Simulation summary

crystal  symmetry  theory  static relative permittivity  measured
HfLaSbO6  P312  DFT-r2SCAN  16.7  -
B1 BaO  -  HSE06+D3  47.4  static permittivity 34 (dielectric measurement up to radio frequencies)